## lead cadmium tin sulfide Pb2Cd3SnS6 [P3m1]
M11 results
theoretical minimum vertical band gap: 4.868 eV
median optical transition energy: 7.832 eV

## yttrium silver sulfide YAgS2 [P3m1], (11-20) facet, 6.0 Å film
PBEsol results
theoretical minimum vertical band gap: 1.793 eV

## ordered MgSe0.5Te0.5 [P3m1], -1% biaxial strain in the (0001) plane
QSGW results
theoretical minimum vertical band gap: 3.693 eV

## beta-GaS, -1.5% uniaxial strain along [11-20]
r²SCAN0 results
theoretical minimum vertical band gap: 3.923 eV
lab value: unstrained GaS (hexagonal, P63/mmc): smallest direct gap 3.05 eV

## MgTa2O6 [C2/m]
LDA results
theoretical minimum vertical band gap: 4.470 eV
lab value: MgTa2O6 (P42/mnm): band gap 4.28 eV (absorption edge in optical transmission)

## magnesium titanium nitride MgTiN2 [Pnma]
HSE06 results
theoretical minimum vertical band gap: 1.652 eV

## AlAsInP [P3m1]
r²SCAN+D4 results
theoretical minimum vertical band gap: 1.399 eV

## rubidium barium phosphide RbBaP [P6_3/mmc]
HSE06 results
theoretical minimum vertical band gap: 1.621 eV